{"compound": "ordered AlSeCl₀.₅Br₀.₅", "space_group": "No. 25", "system": "substitutional Te impurity at the Br site, under -1.2% of biaxial strain in the (001) plane (on the ordered crystal's own axes), 1 in 4", "method": "r²SCAN+D3(BJ)", "remark": "doubtful: it includes the strain energy of another functional's geometry", "ΔE_sub [eV]": 2.58}
{"compound": "KCrMoF6", "space_group": "I-4m2", "method": "r2SCAN", "net magnetization [μB per atom]": 0.00}
{"compound": "ordered GeS₀.₂₅Se₀.₇₅", "space_group": "No. 123", "method": "HSE06", "remark": "doubtful: the step to a band edge, which was taken from another method's bands, may not hold here", "calculated energy gap [eV]": 0.00, "observed": "GeS0.25Se0.75 (alloy, Pnma): band gap = 1.27 eV (nanostructure, diffuse reflectance)"}
{"compound": "RbMnFeS₃", "space_group": "No. 20", "method": "r²SCAN+rVV10", "ρ [g cm⁻³]": 3.39, "decomposition energy ΔEd (compound minus competing phases) [meV per atom]": 32, "cohesive energy [eV/atom]": 4.11}
{"compound": "BaWO₄", "space_group": "No. 121", "method": "PBE", "net magnetization [μB per atom]": 0.00}
{"compound": "zinc-blende BP", "space_group": "F-43m", "method": "PET-OMAD-S (machine-learned potential)", "longitudinal sound velocity vl (polycrystalline) [km s⁻¹]": 10.60, "transverse wave speed cT in a polycrystalline solid [km s⁻¹]": 6.666, "θD from elastic constants [K]": 966.9, "observed": "Debye temperature = 985 K"}
{"compound": "antiperovskite Ca₃NTl", "method": "PBEsol", "ρ [g cm⁻³]": 4.838, "mean NN distance [angstrom]": 2.642, "cell parameter a [angstrom]": 4.880, "⟨d⟩ from the Tl site to its 12 NNs [angstrom]": 3.451}
{"compound": "HfSnS₄", "space_group": "No. 164", "system": "-1.2% biaxial strain in the (0001) plane", "method": "PBE+D3(BJ)", "total (electronic + ionic) dielectric constant": 22.1}
{"compound": "α-LiFeO2-type LiInO₂", "system": "-1% biaxial strain in the (001) plane", "method": "PBE+D3", "calculated energy gap [eV]": 1.86, "observed": "LiInO2 (I41/amd): optical gap = 4.0 eV (from a Tauc plot, at an unstated temperature, by diffuse reflectance, on a powder)"}
{"compound": "CdInGaSe₄", "space_group": "No. 82", "method": "r²SCAN+rVV10", "ρ [g cm⁻³]": 5.44, "decomposition energy ΔEd (compound minus competing phases) [meV per atom]": 6, "cohesive energy [eV/atom]": 3.26}
{"compound": "delta′-LiAl₃", "space_group": "No. 221", "method": "LDA", "cell volume per atom [Å³ per atom]": 15.7}
{"compound": "Nb₃AlCN₃", "space_group": "No. 25", "system": "substitutional P impurity at the C site, 1 in 4", "method": "r2SCAN", "DOS near EF (about ±0.4 eV) [states/eV per atom]": 0.327}
{"compound": "NaTiS2", "space_group": "R-3m", "method": "PBEsol", "DOS near EF (about ±0.2 eV) [states/eV per atom]": 0.621, "Fermi-surface average of vF [10⁵ m/s]": 3.115, "GH [GPa]": 42.05, "isotropic Young's modulus in the Voigt–Reuss–Hill (VRH) scheme [GPa]": 104.4, "second-order elastic constant C11 [GPa]": 135.8, "second-order elastic constant C12 [GPa]": 32.52}
{"compound": "D022 VAl₃", "space_group": "No. 139", "system": "+2% biaxial strain in the (001) plane", "method": "PBE", "Fermi-surface average of vF [10⁵ m/s]": 2.104}
{"compound": "α-Mg", "method": "PBEsol", "cell volume per atom [Å³ per atom]": 22.5, "observed": "volume = 23.79 Å³/atom (diffraction)"}
{"compound": "L10 MnPd", "method": "r2SCAN", "formation energy [eV/atom]": -0.55}